First-principles data

PbO [Cmce] by HSE → calculated smallest valence-to-conduction band separation at the same k-point 2.80 eV, calculated energy gap including spin-orbit interaction 2.44 eV, calculated Eg^dir (with SOC) 2.68 eV [measured: PbO (P4/nmm): smallest direct gap 2.84 eV (300 K, optical absorption); PbO (phase not stated): band gap 2.76 eV]
Ta4Mo [R-3m] by HSE03 (remark: without LO-TO splitting) → highest phonon wavenumber at q = 0 (without LO–TO splitting) 215 cm⁻¹
tetragonal Ti₃Pt₄Bi₂Sb₂ [I4̄2m, tetragonal] by r²SCAN → Froehlich coupling parameter of the electron polaron 0.130, electron polaron stabilization energy 3.4 meV, electron polaron mass 0.52 m_0, hole Fröhlich parameter αh 0.155, hole-polaron binding energy Eb 4.0 meV, m* (hole polaron) 0.62 m_0
monoclinic Ba₂Zr₃O₈ [C2/m, monoclinic] by r²SCAN → rms atomic displacement of barium per Cartesian direction at 0 K 0.037 Å, rms atomic displacement of zirconium per Cartesian direction at 0 K 0.035 Å, rms atomic displacement of oxygen per Cartesian direction at 0 K 0.057 Å
rhombohedral Y₂Mg₁₇ [R3̄m, rhombohedral], (101̄1) surface plane, top layer Mg, then 2 Mg, Y, 2 Mg, Mg and Mg and, on the other side, top layer 2 Mg, then Y, 2 Mg, Mg and Mg by r²SCAN → γ_avg 0.82 J/m2, directionally averaged mean tensile surface stress f 0.5 N/m
Ba6AsP2N [P21/c] by r²SCAN+rVV10 → C44 16.2 GPa, C55 8.3 GPa, C66 13.3 GPa, C15 1.1 GPa, C25 5.2 GPa, C35 -5.6 GPa
monoclinic Zn₂Ge₃O₈ [C2/m, monoclinic], evaluated at temperature T = 300 K by r²SCAN → lattice thermal conductivity (kL) 11 W/mK, lattice thermal conductivity κl in the absence of isotopic disorder 11 W/mK, lattice thermal conductivity of a polycrystal with 100 nm grains 6.2 W/mK, phonon thermal diffusivity 3.7 mm²/s, heat capacity at constant volume (Cv) 2.90 MJ/(m³ K), anharmonic phonon linewidth as a percentage of phonon frequency (weighted by heat capacity) 2.0
trigonal InGeSe₃ [P3̄1m, trigonal], Cu interstitial (Cuᵢ) by a hydrogen-like model (on r²SCAN+rVV10's band mass) (remark: a hydrogen-like estimate) → donor level below the CBM (DD-RSH-CAM) 0.01 eV
cubic Ce₃Ni₆Si₂ [Im3̄m, cubic] by r²SCAN → C_abs/V of a small sphere in water (400–700 nm) 13 μm²/μm³, C_abs/V of a small sphere in water (700–1350 nm) 3.7 μm²/μm³
monoclinic Y₄MnN₅ [C2/m, monoclinic] by r²SCAN → maximum atomic magnetic moment μ_max 2.86 μ_B, saturation magnetization 0.00 T, energy gain of the FM state over the most stable alternative spin configuration -122 meV per magnetic atom
tetragonal Pd₄Pt₄Si₃Ge [I4mm, tetragonal] by GGA-PBEsol → mean atomic volume 15 Å³/atom
orthorhombic YVO₄ [Cmcm, orthorhombic] by r²SCAN → bulk elastic modulus 72 GPa [measured: YVO4 (I41/amd): bulk modulus 138 GPa]